First-principles data

## hcp lutecium (Lu)
DFT-PBEsol results
frequency of the lowest Γ-point optical mode (negative values denote imaginary frequencies): 71.96 cm⁻¹
average linear CTE at 300 K: 8.613 ×10⁻⁶ K⁻¹
in-plane (⊥ c) coefficient of linear thermal expansion at 300 K: 5.696 ×10⁻⁶ K⁻¹
c-axis coefficient of thermal expansion (CTE) at 300 K: 14.45 ×10⁻⁶ K⁻¹
Grüneisen γ(300 K): 0.849
Cp (300 K): 25.85 J/(mol K)
measured: linear thermal expansion coefficient = 9.9 10⁻⁶/K (polycrystal, 295 K, CRC Handbook value), linear thermal expansion coefficient = 4.8 10⁻⁶/K (in the basal plane, 295 K, CRC Handbook rare-earth table), linear thermal expansion coefficient = 20 10⁻⁶/K (along c, 293 K), Grüneisen parameter = 1.15 (hcp), heat capacity = 27.1 J/(mol K) (hexagonal, 298 K)

## Be4SiN4 in Pmm2
a learned potential, harmonic, on a structure that the potential relaxed and DFT didn't results
first phononic band gap edge ratio from a machine-learned interatomic potential (upper/lower, 1 when there is no gap): 1
zero-point vibrational energy (ZPVE) from a machine-learning interatomic potential: 120.9 meV atom⁻¹
S_vib (298 K, MLIP): 58.5 J/(mol K)